First-principles data

3C-SiC (space group F-43m), electrons
functional: PBEsol on HSE06 bands
remark: The power factor isn't converged with the carriers' mesh of wavevectors
drift mobility at 300 K: 2400 cm²/(V s)
weighted mobility at 300 K: 1300 cm²/(V s)
diffusion coefficient at 300 K: 62 cm²/s
momentum relaxation time at 300 K: 400 fs
acoustic branches share of resistance to nearest 5 percent: 50
conductivity mass at 300 K: 0.29 m_e

CaAl4O7 (space group C2/c), Fe substituting for Al (site 2 of 2), 1 in 16
functional: PBEsol+DMFT
largest lasting moment of a d shell in the paramagnet: 4.678 μB
largest instantaneous moment of a d shell: 4.708 μB

triclinic CsHg2MnI8 (space group P-1)
functional: r²SCAN+U+rVV10
quadrupole coupling size (Mn): 2.50 MHz
highest NQR line (Mn): 0.732 MHz

monoclinic Bi2TeO6 (space group P21/c), mobile electrons
functional: r²SCAN with spin–orbit coupling
Seebeck coefficient at 300 K (doping 1e+18 per cm³): -691 μV/K
Seebeck coefficient at 300 K (doping 1e+19 per cm³): -492 μV/K
Seebeck coefficient at 300 K (doping 1e+20 per cm³): -297 μV/K
Seebeck coefficient at 300 K (doping 1e+21 per cm³): -118 μV/K

trigonal CaCd2P2 (space group P-3m1)
functional: r2SCAN
electron Frohlich coupling: 0.394
electron polaron binding: 14 meV
electron polaron mass: 0.16 m_e
hole Frohlich coupling: 0.615
hole polaron binding: 22 meV
hole polaron mass: 0.43 m_e

tetragonal Cu3ZnGa2 (space group P4/mmm)
functional: HSE06
theoretical band gap: 0.00 eV

orthorhombic Rb2LiAsO4 (space group Cmc21)
functional: r2SCAN
shear modulus: 14 GPa
Young's modulus: 37 GPa

monoclinic NaMnGe2O6 (space group C2/c)
functional: r²SCAN+U
field gradient Vzz (Na): -1.10 ×10²¹ V/m²
field gradient's asymmetry (Na): 0.81
quadrupole coupling size (Na): 2.77 MHz
highest NQR line (Na): 1.53 MHz
field gradient Vzz (Mn): -3.71 ×10²¹ V/m²
field gradient's asymmetry (Mn): 0.43

monoclinic CaThBr6 (space group C2/m)
functional: r²SCAN+rVV10 shifted to the HSE06 gap
onset of direct absorption at 1 per μm: 5.03 eV
theoretical onset above band gap: 0.22 eV
onset of direct absorption at 10 per μm: 5.16 eV
direct absorption at 589 nm: 0.00 per μm
efficiency of an ideal solar cell 0.5 μm thick by direct absorption: 0.0 %

monoclinic diyttrium trisulfide (space group P21/m)
functional: r2SCAN
gap slope with pressure: -38.4 meV/GPa
theoretical gap slope with log volume: 2.89 eV
theoretical least direct gap slope with log volume: 2.89 eV
hydrostatic bulk modulus: 75.3 GPa

orthorhombic digallium pentatelluride (space group Cmc21), +1.6% uniaxial strain along [100]
functional: HSE06+D3
lattice constant a: 4.215 Å
lattice constant b: 16.07 Å
lattice constant c: 13.60 Å
density: 5.603 g/cm³
mean distance to the nearest neighbour: 2.664 Å
shortest distance from Ga to its first shell of neighbours: 2.568 Å
experiment: unstrained Ga2Te5 (tetragonal, I4/m): density 5.85 g/cm³ (single crystal, directly measured density)

NaPbCu2Cl6 (space group P1)
functional: r²SCAN+rVV10
net moment: 0.10 μB/atom

orthorhombic Mn2CoAl2B2 (space group Cmmm)
functional: r2SCAN
elastic constant (C11): 328 GPa
elastic constant (C12): 101 GPa
elastic constant (C13): 52.6 GPa
elastic constant (C22): 306 GPa
elastic constant (C23): 73.5 GPa
elastic constant (C33): 248 GPa

hexagonal PtNi7 (space group P-6m2), +1% uniaxial strain along [11-20]
functional: PBEsol
volume: 11.1 Å³/atom

orthorhombic Ag3Zn2Ga (space group Cmcm)
functional: r2SCAN
permittivity at 633 nm (ε1): -24
permittivity at 633 nm (ε2): 21

orthorhombic GaAm3O6 (space group Cmc21)
functional: r2SCAN
magnetisation: 1.44 T

rock-salt lithium chloride, Li vacancy hopping, -1 charge state
functional: HSE06
migration barrier (one hop, over the shortest distance, 3.61 Å): 0.38 eV

rhombohedral Mg3Hf2N4 (space group R-3m)
functional: r2SCAN
energy of formation: -1.43 eV/atom

rhombohedral Cd5TeS4 (space group R3m), holes
functional: r²SCAN with spin–orbit coupling
remark: The undoped crystal's own electrons and holes change the coefficient by 10 μV/K or more up to 10¹⁹ per cm³ at 300 K, up to 10¹⁹ at 600 K and up to 10²⁰ at 900 K, and the second set's often at heavier doping and lower temperature too. Those values, of which some even have their sign reversed, hang on the gap, and on giving electrons and holes the same relaxation time. r2SCAN can close a real gap. HSE06 gives these bands a gap of 0.31 eV
Seebeck coefficient at 300 K (doping 1e+19 per cm³): 124 μV/K
Seebeck coefficient at 300 K (doping 1e+20 per cm³): 40 μV/K

C6H4CsNO3 (space group P21/c)
functional: r²SCAN+rVV10
energy above hull: 153 meV/atom
cohesive energy: 5.26 eV/atom
density: 2.48 g/cm³

rhombohedral BaPd2Au (space group R-3m)
functional: r2SCAN
colour CIELAB (L*): 77
colour CIELAB (a*): 1
colour CIELAB (b*): 1
colour CIELAB (C*): 2

monoclinic CdBe2F6 (space group C2/c)
functional: r2SCAN
theoretical least direct gap: 6.05 eV

rhombohedral Rb3K3CdBr8 (space group R-3m)
functional: r²SCAN+rVV10
electrons per atom (filled shells, Br 4p): 5.8
band centre from the valence band top (filled shells, Br 4p): -0.65 eV

rock-salt scandium monoarsenide
functional: r2SCAN
phonon-limited resistivity at 300 K: 18.0 μΩ cm
experiment: resistivity 219 μΩ cm (powder, 300 K, four-lead)